DFT results

## AlN, pair made of a scandium-for-aluminum substitution and a silicon-for-aluminum substitution
HSE06 hybrid DFT results
pair binding energy for Fermi level at the valence band maximum (isolated defects minus complex): 0.09 eV
pair binding energy for Fermi level in the middle of the gap (isolated defects minus complex): 0.09 eV
pair binding energy for Fermi level at the conduction band minimum (isolated defects minus complex): 0.73 eV
pair binding energy for neutral defects (isolated defects minus complex): 0.57 eV

## orthorhombic BaTm₂S₄ (Pnma), (001) surface plane, top layer S, then BaS
r²SCAN+rVV10 results
remark: 4f levels left out
height of occupied surface states above the valence-band maximum (VBM): 0.18 eV
mean of the two principal surface stresses (tension positive): 0.2 N/m

## orthorhombic LaCu₂GeN (Cmcm)
r2SCAN meta-GGA results
CIE L*: 65
CIELAB red-green coordinate a*: 10
b*: -3
chroma C*: 11

## Na2MnFe2(PO4)3 (C2/c)
r²SCAN+U results
hole effective mass along the b axis: 4.8 m_e
effective hole mass along the crystallographic c axis: 17 m_e

## cubic AgInC₄N₄ (P4̄3m)
DFT-LDA results
static εr: 3

## orthorhombic CsRbBi₃ (Fmmm), lattice fixed to that of CsKBi₃
r2SCAN meta-GGA results
electronic DOS in a window of about ±0.2 eV centered on the Fermi energy: 0.201 states/eV per atom

## monoclinic TiCl₃ (C2/c)
r²SCAN+U+rVV10 results
Weiss constant θ: -9.4 K

## orthorhombic PtZn (Pmmn)
DFT (PBEsol) results
average volume per atom: 14 Å3/atom
experiment: PtZn (P4/mmm): volume = 14.40 Å³/atom (diffraction)

## trigonal Mg₂Cu (P3̄m1), lattice fixed to that of Al₂Cu
MS1 results
electronic DOS in a window of about ±0.2 eV centered on the Fermi energy: 0.316 states/eV per atom

## cubic HfC(100)/cubic ZrN(100) junction
r²SCAN+rVV10 results
work of separation W_sep: 4.25 J/m^2
minimum atom–atom distance between film and substrate: 2.26 Å
CPD: 1.96 eV

## CePt3Al2 (P6/mmm)
r2SCAN meta-GGA results
E above hull: 17 meV atom⁻¹
cohesion energy: 5.86 eV/atom
crystallographic density Dx: 12.01 g cm⁻³
heat of formation with spin-orbit effects included: -1.132 eV/atom

## tetragonal Ag₃Br₄ (I4₁/amd)
r²SCAN+rVV10 results
real part of the dielectric function at 633 nm: 2.2
imaginary part of the dielectric constant at a wavelength of 633 nm: 1.4